Simulation summary

Calculations on trigonal Bi2Th3O7Se2 (space group P-3m1) with r²SCAN+rVV10 yield a mass density of 9.18 g/cm³, an energy relative to competing phases of 25 meV/atom and a cohesive energy of the solid of 6.52 eV/atom.
With DFT (r2SCAN), we obtain for half-Heusler MgCuBi (space group F-43m) a mass density of 7.66 g/cm³, an energy relative to competing phases of 29 meV/atom, a cohesive energy of the solid of 2.78 eV/atom and a N(EF) of 0.15 per eV per atom.
When Na2S (Fm-3m) is measured, the density is 1.856 g/cm³ (293 K). When Na2S (antifluorite, Fm-3m) is measured, the cohesive energy is 207.4 kcal/mol. Calculations on hexagonal sodium monosulfide (space group P-62m) with r²SCAN+rVV10 yield a mass density of 2.09 g/cm³ and a cohesive energy of the solid of 3.02 eV/atom.
With DFT (r2SCAN), we obtain for hexagonal U2TaN3 (space group P63/mmc) a mass density of 14.77 g/cm³, an energy relative to competing phases of 75 meV/atom, a cohesive energy of the solid of 6.96 eV/atom and a N(EF) of 0.41 per eV per atom.
Calculations on rhombohedral LiAuF2 (space group R-3m) with DFT (r2SCAN) yield a mass density of 8.42 g/cm³, an energy relative to competing phases of 22 meV/atom and a cohesive energy of the solid of 3.68 eV/atom.
With r²SCAN+rVV10, we obtain for tetragonal CoMnS2 (space group I-42d) a mass density of 3.86 g/cm³, an energy relative to competing phases of 4 meV/atom and a cohesive energy of the solid of 4.44 eV/atom.
In the lab, PdSe2 (distorted pyrite-type orthorhombic, Pbca) shows a density of 6.77 g/cm³. Calculations on PdSe2 (space group Pa-3) (started as pyrite) with rVV10 yield a mass density of 6.905 g/cm³, an avg. NN distance rNN of 2.528 Å, a cell parameter a of 6.336 Å and a minimum pair distance r_min around Pd sites of 2.654 Å.
With DFT (r2SCAN), we obtain for BaY2O4 (space group Cmcm) a mass density of 5.69 g/cm³, an energy relative to competing phases of 44 meV/atom and a cohesive energy of the solid of 6.63 eV/atom.
With DFT (r2SCAN), we obtain for tetragonal AlTiTaO6 (space group P-421m) a mass density of 6.26 g/cm³, an energy relative to competing phases of 25 meV/atom and a cohesive energy of the solid of 6.92 eV/atom.
Calculations on rhombohedral dysprosium oxide chloride (space group R-3m) with r²SCAN+rVV10 yield a mass density of 6.22 g/cm³ and an energy relative to competing phases of 12 meV/atom.
With DFT-PBEsol, we obtain for hexagonal Ni7B3 (space group P63mc) a mass density of 8.29 g/cm³ and a N(EF) of 0.51 per eV per atom.
With DFT (r2SCAN), we obtain for trigonal Th4CuAl7H (space group P3m1) (no spin) a mass density of 7.06 g/cm³, a cohesive energy of the solid of 4.72 eV/atom and a N(EF) of 0.337 per eV per atom.
Measurements on LaAu (Cmcm) find a = 3.95, b = 11.2, c = 4.78 Å (on the paper's own axes). Calculations on orthorhombic LaAu (space group Cmcm) with DFT-PBEsol yield a mass density of 10.48 g/cm³, an avg. NN distance rNN of 3.107 Å, a cell parameter a of 3.925 Å, a cell length b of 11.39 Å, a length of lattice vector c of 4.762 Å and a mean distance between the gold site and the 2 closest atoms of 3.074 Å.
With DFT (r2SCAN), we obtain for Mg2MnH7 (space group P42nm) a mass density of 2.52 g/cm³, an energy relative to competing phases of -5 meV/atom and a cohesive energy of the solid of 2.52 eV/atom.
With DFT (r2SCAN), we obtain for tetragonal Li7Ti10Ni10Al11 (space group P-4m2) a mass density of 4.63 g/cm³, an energy relative to competing phases of 27 meV/atom, a cohesive energy of the solid of 4.27 eV/atom and a N(EF) of 0.03 per eV per atom.
With r²SCAN+rVV10, we obtain for monoclinic Bi5CuS8 (space group C2/m) a mass density of 6.69 g/cm³, an energy relative to competing phases of 22 meV/atom and a cohesive energy of the solid of 3.37 eV/atom.
Calculations on NbRhB (space group Pnma) with DFT (r2SCAN) yield a mass density of 9.30 g/cm³, an energy relative to competing phases of 107 meV/atom, a cohesive energy of the solid of 6.63 eV/atom and a N(EF) of 0.63 per eV per atom.
Calculations on monoclinic Pr4Sc5Rh7O24 (space group P21) with DFT (r2SCAN) yield a mass density of 6.86 g/cm³ and an energy relative to competing phases of 44 meV/atom.
Calculations on tetragonal Tl2SiOF4 (space group P4/mbm) with DFT (r2SCAN) yield a mass density of 6.95 g/cm³, an energy relative to competing phases of 98 meV/atom and a cohesive energy of the solid of 4.45 eV/atom.
Calculations on orthorhombic NiPtCuGa (space group Pmmm) with DFT (r2SCAN) yield a mass density of 12.63 g/cm³, a cohesive energy of the solid of 4.66 eV/atom and a N(EF) of 0.284 per eV per atom.
With r²SCAN+rVV10, we obtain for tetragonal Cs2WMn2As4 (space group P42/nnm) a mass density of 5.39 g/cm³, a cohesive energy of the solid of 3.68 eV/atom and a N(EF) of 0.095 per eV per atom.
Calculations on cubic Ba4Fe3GeO12 (space group Im-3) with DFT-PBE yield a mass density of 6.42 g/cm³, a cohesive energy of the solid of 5.12 eV/atom and a N(EF) of 0.10 per eV per atom.
With DFT-PBE, we obtain for orthorhombic K3Au5In (space group Imma) a mass density of 8.30 g/cm³, an energy relative to competing phases of -4 meV/atom, a cohesive energy of the solid of 2.57 eV/atom and a N(EF) of 0.291 per eV per atom.
Calculations on monoclinic CsBaInTe3 (space group P21/m) with DFT (LDA) yield a mass density of 5.23 g/cm³.
When ThSiS (tetragonal, P4/nmm) is measured, the density is 7.42 g/cm³ (powder, calculated from X-ray cell). With DFT (r2SCAN), we obtain for ThSiS (space group P4/nmm) a mass density of 7.32 g/cm³, an energy relative to competing phases of 11 meV/atom, a cohesive energy of the solid of 6.01 eV/atom and a N(EF) of 0.19 per eV per atom.
Calculations on orthorhombic CdFeF5 (space group Immm) with DFT (r2SCAN) yield a mass density of 4.32 g/cm³, an energy relative to competing phases of 42 meV/atom and a cohesive energy of the solid of 3.97 eV/atom.
Calculations on orthorhombic LiScZn4 (space group Pmmm) with r²SCAN+rVV10 yield a mass density of 5.45 g/cm³, an energy relative to competing phases of 53 meV/atom, a cohesive energy of the solid of 2.35 eV/atom and a N(EF) of 0.32 per eV per atom.
Calculations on tetragonal Rb2LiSn4 (space group P422) with DFT-PBE yield a mass density of 3.83 g/cm³, an energy relative to competing phases of 167 meV/atom, a cohesive energy of the solid of 2.40 eV/atom and a N(EF) of 0.40 per eV per atom.
With DFT (r2SCAN), we obtain for cubic ScOs (space group Pm-3m) a mass density of 11.86 g/cm³, a cohesive energy of the solid of 6.42 eV/atom and a N(EF) of 1.133 per eV per atom.
Calculations on rhombohedral YAuO2 (space group R-3m) with DFT (r2SCAN) yield a mass density of 8.00 g/cm³, an energy relative to competing phases of 60 meV/atom and a cohesive energy of the solid of 5.75 eV/atom.
Calculations on Cs4Si5P4S6 (space group I-4) with r²SCAN+rVV10 yield a mass density of 3.11 g/cm³, an energy relative to competing phases of 100 meV/atom and a cohesive energy of the solid of 3.97 eV/atom.
With DFT-PBEsol, we obtain for rhombohedral TaGeC2 (space group R3m) a mass density of 8.816 g/cm³, an avg. NN distance rNN of 2.020 Å, a cell parameter a of 3.266 Å, a length of lattice vector c of 16.98 Å and a mean distance between the germanium site and the 4 closest atoms of 2.011 Å.